Cd2SCl2 (P-3m1) / HSE06+D3(BJ) / calculated energy band gap 3.02 eV
tetragonal ordered Sr0.8Ba0.2S (I4/m) / HSE06 / theoretical density 3.758 g/cm3 / average nearest-neighbor distance 3.002 angstrom / lattice parameter a 9.669 angstrom / c 6.128 angstrom / mean distance between the barium site and the 6 closest atoms 3.113 angstrom
Ag4Co (Ibam), +1.5% uniaxial strain along [100] / optB88-vdW / average DOS within approximately ±0.2 eV of the Fermi level 0.720 states/eV per atom / spin polarization near EF -60.75 % / largest on-site spin moment 1.548 μ_B
tetragonal HfMoCo4ZnAl (P4/mmm) / r2SCAN / formation enthalpy -0.27 eV atom⁻¹
hexagonal CeNiZn (P-62m) / r2SCAN / spectral width of the hyperbolic regime 0.00 eV / mean imaginary dielectric constant ε₂ due to interband transitions at wavelengths of 800 to 2500 nm 45
hexagonal SrGaSn (P-6m2) / LDA / cell volume per atom 26.6 Å^3/atom [experiment: SrGaSn (P63/mmc): volume 27.91 Å³/atom (diffraction)]
monoclinic Al2Se2S (Cm) / PET-MAD-S 1.6+D3(BJ) (machine-learned potential) / formation enthalpy -1.09 eV atom⁻¹
tetragonal YIr2P (I4_1/amd) / r2SCAN / unscreened free-electron (Drude) plasma energy 2.96 eV / smallest principal value of unscreened ħω_p 2.20 eV / energy of the lowest-lying plasmon 19.46 eV / opaque-surface solar absorptance α_sol 48 % / VLT (10 nm film) 21 % / spectral width of the hyperbolic regime 0.00 eV
trigonal SrMgCu2Zn2 (P-3m1) / PET-OMAD-S (machine-learned potential) / G_Hill 27.61 GPa / isotropic Young's modulus in the Voigt–Reuss–Hill (VRH) scheme 70.73 GPa / C11 112.7 GPa / C12 45.70 GPa / C13 26.99 GPa / C33 75.11 GPa
triclinic C9H10NO9Tb (P-1) / r2SCAN+rVV10 / H–O nearest-neighbor distance 0.97 angstrom / N–H nearest-neighbor distance 1.03 angstrom / H–C nearest-neighbor distance 1.08 angstrom / C–O nearest-neighbor distance 1.24 angstrom / N–C nearest-neighbor distance 1.36 angstrom / dNN(C–C) 1.37 angstrom
trigonal YGaSn (P3m1) / r2SCAN / ρλ product along the least favorable axis 159 ×10⁻¹⁶ Ω m²
CoPt2Ni, film with its surfaces parallel to the (100) planes, film thickness ca. 9 Å, Miller indices {110} in the underlying tetragonal lattice, Pd substitution at the outermost Pt positions / HSE06 / total magnetic moment per atom 1.02 μ_B/atom
trigonal VInBiF6 (P3) / mBJ / total magnetic moment per atom 0.33 μ_B/atom
cubic BaSrYNbO6 (F-43m) / r2SCAN / Nb–O nearest-neighbor distance 1.99 angstrom / Y–O nearest-neighbor distance 2.22 angstrom / Ba–O nearest-neighbor distance 2.97 angstrom / Sr–O nearest-neighbor distance 2.97 angstrom
cubic Gd2TcGa6 (Fm-3m), recoil-free γ-ray resonance absorption by gadolinium-155 / r2SCAN / Gd Mössbauer isomer shift with respect to a source in SmPd3 0.65 mm/s / Gd Mössbauer quadrupole coupling constant e²qQ 0.00 mm/s
Sr2Pt4Ga3Sn (P-4m2), Ge substituting for Sn, 1 in 4 / LDA / average DOS within approximately ±0.4 eV of the Fermi level 0.487 states/eV per atom
monoclinic Mg2MnNb2O8 (C2/c) / r2SCAN+U / shear modulus of elasticity 63.7 GPa / Young's modulus 166 GPa / Poisson ratio 0.31 / theoretical density 4.68 g/cm3 / bulk modulus B 141 GPa / universal anisotropy index (5G_V/GR + KV/KR − 6) 0.22
Ge5Te4Se (I4/mmm) / r2SCAN+SOC (remark: The undoped crystal's own electrons and holes change the coefficient by 10 μV/K or more up to 10¹⁸ per cm³ at 300 K, up to 10¹⁹ at 600 K and up to 10²⁰ at 900 K, and the second set's often at heavier doping and lower temperature too. Those values hang on the gap, and on giving electrons and holes the same relaxation time. r2SCAN usually makes a gap too narrow. HSE06 gives these bands a gap of 0.25 eV) / undoped electrical conductivity over relaxation time along the a axis at 600 K 8.9 ×10¹⁸ per Ω m s / undoped electrical conductivity over relaxation time along the a axis at 900 K 21 ×10¹⁸ per Ω m s / intrinsic c-axis conductivity per unit relaxation time (σc/τ) at T = 600 K 5.9 ×10¹⁸ per Ω m s / intrinsic c-axis conductivity per unit relaxation time (σc/τ) at T = 900 K 15 ×10¹⁸ per Ω m s
monoclinic LiIn2S3I (Cm) / HSE06 / cell volume per atom 27.7 Å^3/atom
tetragonal BaRu2BP (I4mm) / r2SCAN / g(EF) 0.20 per eV per atom
rhombohedral Zr2Co3Ge (R-3m) / r2SCAN / average Bader charge of Zr 1.40 e / average Bader charge of Co -0.74 e / average Bader charge of Ge -0.60 e
amorphous Si3N4, Ag substitutional on Si (AgSi), mean value for the sites sampled / HSE06 (remark: this method failed its lab check in oxides; a learned potential made the glass) / Anderson effective correlation energy U for the -2 charge state 0.83 eV
tetragonal LaPtAl3 (I4mm) / Eliashberg theory (on r2SCAN's linear response, with PBEsol's spin-orbit correction) / linear specific heat coefficient γel (r2SCAN, incl. any SOC correction) 7.99 mJ/(mol K²) / superconducting transition temperature from anisotropic Eliashberg theory in r2SCAN, including any correction for spin-orbit coupling 0.6 K / electron-phonon coupling parameter λel-ph 0.44 / superconducting critical temperature Tc from the isotropic Eliashberg equations 0.5 K / r2SCAN London penetration depth λL in the clean limit, including any SOC correction 55 nm / ξ0 (clean limit, r2SCAN + any SOC correction) 970 nm
triclinic AgNCO (P-1) / r2SCAN+D3(BJ) / cell volume per atom 14.8 Å^3/atom
trigonal CaCu8Sn3 (P3m1) / r2SCAN / ε2^inter(0.5 eV) 113 / ε2^inter(0.75 eV) 73 / ε2^inter(1 eV) 69 / ε2^inter(1.25 eV) 57 / ε2^inter(1.5 eV) 41 / ε2^inter(2 eV) 23
M-type GdTaO4 (C2/c), Ir substituting for Ta, 1 in 4 / r2SCAN / net magnetic moment of the simulation cell (spin only) 30 μ_B / largest on-site spin moment 6.940 μ_B
pyrochlore Sm2Sn2O7 / r2SCAN (remark: 4f levels left out) / formation energy relative to the convex hull 0.0 meV/atom / theoretical density 7.41 g/cm3 / heat of formation with spin-orbit effects included -2.816 eV atom⁻¹ [experiment: formation enthalpy -3059 kJ/mol (drop solution calorimetry with the oxides' enthalpies)]
tetragonal Ba2Zn (101) (I4/mmm), Ba termination above Zn / r2SCAN+rVV10 / E_surf 0.65 J m-2
orthorhombic Sc2Pd5Al (Pbam), W substitutional on Sc (WSc), sublattice concentration 1/8 / PBEsol / substitution energy 4.24 eV
monoclinic SrTi(PO4)2 (C2/c) / r2SCAN / dν/dP of the highest-wavenumber mode 5.2 cm-1/GPa / mode gamma of the highest-energy phonon 0.29 / minimum phonon Gruneisen parameter with a low-frequency cutoff of 50 cm-1 -0.25 / bulk modulus of elasticity 67 GPa
monoclinic LiIn2PaSe4 (P2/m) / r2SCAN+rVV10 / n-type DOS effective mass 4.7 m_0 / Nc at 300 K 2.5e+20 cm⁻³ / spacing of the two lowest CBs 0.09 eV / hole effective mass 0.75 m_0 / valence-band density-of-states effective mass 1.3 m_0 / Nv at 300 K 3.5e+19 cm⁻³
Au(111) on Ta2C(01−11) (anti-CdI2 structure) / r2SCAN+rVV10 / work of separation 2.92 J m-2 / work of adhesion (capped at twice the metal surface energy) 2.45 J m-2 / Young's contact angle 0 degrees / interface distance d_int 2.20 angstrom